## MgAg2SiS4 in No. 111
hybrid DFT (HSE06) results
calculated energy gap: 2.36 eV

## Co-Ga-Al compound Co6GaAl5 in No. 65, +1% (001) biaxial strain, out-of-plane dimension fixed
DFT (PBEsol) results
calculated energy gap: 0.00 eV

## W4SeTe7 in No. 8, +1.6% strain along [001], no Poisson relaxation
hybrid DFT (HSE06) results
calculated energy gap: 1.11 eV

## DyHS in P-6m2
hybrid DFT (HSE06) results
remark: 4f levels left out
calculated energy gap: 2.41 eV

## SrTe3O8 in No. 84
hybrid DFT (HSE06) results
calculated energy gap: 3.72 eV

## 1:2 ordered perovskite Ba3MgTa2O9, at the r2SCAN geometry
B3LYP results
calculated energy gap: 5.25 eV

## C12H15ClN2OS in No. 2
hybrid DFT (HSE06) results
calculated energy gap: 4.91 eV

## sodium vanadium chloride Na2VCl4 in No. 65
hybrid DFT (HSE06) results
calculated energy gap: 4.46 eV

## titanium iridium germanide TiIrGe in No. 187
DFT (r2SCAN) results
calculated energy gap: 0.00 eV
expt.: TiIrGe (Pnma): band gap = 0 eV (a metal, no gap)

## lithium manganese rhodium sulfide Li3Mn3RhS8 in No. 166
hybrid DFT (HSE06) results
calculated energy gap: 0.00 eV

## MgMn2(PO4)2 in No. 1
hybrid DFT (HSE06) results
calculated energy gap: 4.94 eV

## Ti2TaV3C4 in P-3m1
hybrid DFT (HSE06) results
calculated energy gap: 0.00 eV

## Ru-Co-Au compound Ru4CoAu4 in No. 139, (100) in-plane biaxial strain of -3.6%
hybrid DFT (HSE06) results
calculated energy gap: 0.00 eV

## K3Zn2F8 in R-3m
hybrid DFT (HSE06) results
calculated energy gap: 0.00 eV

## strontium hafnium oxide Sr2HfO4 in No. 142
hybrid DFT (HSE06) results
calculated energy gap: 5.54 eV

## Ca-Ir-In-Sn compound CaIrInSn in No. 36
hybrid DFT (HSE06) results
calculated energy gap: 0.00 eV

## potassium barium uranium sulfide K3Ba2US6 in No. 12
r2SCAN+rVV10 results
calculated energy gap: 1.47 eV

## WMoSn in I4/mmm, at 4.5 GPa
OFR2 results
calculated energy gap: 0.00 eV

## calcium iridium iron germanide CaIrFeGe2 in No. 22
hybrid DFT (HSE06) results
calculated energy gap: 0.00 eV

## AlSnBrCl4 in No. 12
r2SCAN+rVV10 results
calculated energy gap: 3.71 eV

## C48H20Cl4 in No. 2
DFT (LDA) results
calculated energy gap: 1.99 eV

## cadmium phosphide CdP4 in No. 14, constrained to the MgP4 lattice
hybrid DFT (HSE06) results
calculated energy gap: 0.80 eV
expt.: unstrained CdP4 (P21/c): band gap = 0.91 eV

## Rb2AsOF5 in No. 107, (110) in-plane biaxial strain of +0.5%
hybrid DFT (HSE06) results
calculated energy gap: 5.47 eV

## dysprosium scandium aluminum sulfide Dy3ScAlS7 in No. 173, without spin polarization
r2SCAN+rVV10 results
remark: 4f levels left out
calculated energy gap: 0.00 eV

## thallium silver magnesium fluoride Tl3AgMg2F9 in No. 12
DFT (r2SCAN) results
calculated energy gap: 0.46 eV

## Fe6Ti4O15 in P-1
r2SCAN+U results
calculated energy gap: 0.82 eV

## Pd9Ge2Si2Te4 in No. 8
OFR2 results
calculated energy gap: 0.00 eV

## Cu2CaGeS2Te2 in No. 42
HISS results
calculated energy gap: 2.34 eV

## strontium nitride SrN2 in No. 139
hybrid DFT (HSE06) results
calculated energy gap: 0.94 eV

## iron copper germanide Fe2CuGe2 in No. 51
DFT (r2SCAN) results
calculated energy gap: 0.00 eV
expt.: band gap = 0 eV (a metal, no gap)

## CuAlTeS in No. 9
r2SCANh results
calculated energy gap: 2.50 eV

## titanium manganese iridium silicide TiMnIrSi in No. 216
hybrid DFT (HSE06) results
calculated energy gap: 1.29 eV